Computed values

With HSE, we obtain for Li6LaSb3 (R-3m) a calculated band gap of 0.54 eV.

With GW (G₀W₀@r2SCAN), we obtain for PbSb2O6-type strontium metaantimonate (start: r²SCAN) a calculated band gap of 5.70 eV. In experiments on SrSb2O6 (P-31m), the band gap is 5.0 eV (powder, optical).

Calculations on NaBiS2 (C2/c) with HSE yield a calculated band gap of 1.35 eV. When NaBiS2 (alloy, Fm-3m) is measured, the band gap is 1.4 eV (nanostructure, optical absorption).

With r²SCAN, we obtain for CsMnFeTe3 (Pmm2) a calculated band gap of 0.00 eV.

Calculations on K2NaRhF6 (Fm-3m) with SCAN yield a calculated band gap of 2.71 eV.

With HSE, we obtain for SrAg2SiS4 (I-42m) a calculated band gap of 1.75 eV. When it is measured, the band gap is 2.08 eV (tetragonal).

With HSE, we obtain for SmSI (R-3m) (remark: 4f levels left out) a calculated band gap of 3.24 eV.

With HSE, we obtain for thallium metaniobate (Pm-3m) a calculated band gap of 0.76 eV.

Calculations on Ag2InAlTe4 (I-4) with DD-r2SCANH with spin-orbit coupling yield a calculated band gap of 1.50 eV.

Calculations on UReB3 (P6_3/mmc) with GGA-PBE yield a calculated band gap of 0.00 eV.

With r²SCAN, we obtain for BaEu2SiO5 (I4/mcm) a calculated band gap of 0.54 eV.

Calculations on NaPH2S4 (Fdd2) with r2SCAN+rVV10 yield a calculated band gap of 2.86 eV.

Calculations on lanthanum sesquioxide (Cmc2_1) with r²SCAN yield a calculated band gap of 4.18 eV. Measurements on La2O3 (P-3m1) find a band gap of 5.5 eV (optical edge).

With GGA-PBEsol, we obtain for RbSi2P3 (P-4m2) a calculated band gap of 0.00 eV.

Calculations on Föppl-structure dilithium peroxide ((11-20) plane strained biaxially by +3%) with AM05 yield a calculated band gap of 1.97 eV. Measurements on unstrained LiO (P63/mmc) find an optical gap of 3.0 eV (powder, 295 K, UV/Vis diffuse reflectance).

Calculations on In3Sb2As (I-4m2) with HSE yield a calculated band gap of 0.20 eV.

Calculations on LiPbBr3 (Pnma) with HSE yield a calculated band gap of 3.96 eV.

With r²SCAN, we obtain for KNaAl2O4 (I-4) a calculated band gap of 4.59 eV.

With HSE06+D3(BJ), we obtain for Zn3CdTe4 (P-43m) a calculated band gap of 2.01 eV.

With r²SCAN, we obtain for Li2O3(O2) (Cm) a calculated band gap of 0.00 eV.

With HSE06@PBE, we obtain for HfZrSn2Se8 (C2) (-3% biaxial strain in the (010) plane) (remark: doubtful: the step to a band edge, which was taken from another method's bands, may not hold here) a calculated band gap of 1.59 eV.

Calculations on CaGeO3 (Imma) with HSE yield a calculated band gap of 3.63 eV.

Calculations on GaAlBAs3 (P3m1) with GW (G₀W₀@PBE) yield a calculated band gap of 0.87 eV.

With HSE06@PBE, we obtain for ZrO2 (P42/nmc) (+2% uniaxial strain along [110]) a calculated band gap of 5.89 eV. Experiment gives unstrained ZrO2 (tetragonal, P42/nmc) a band gap of 5.8 eV.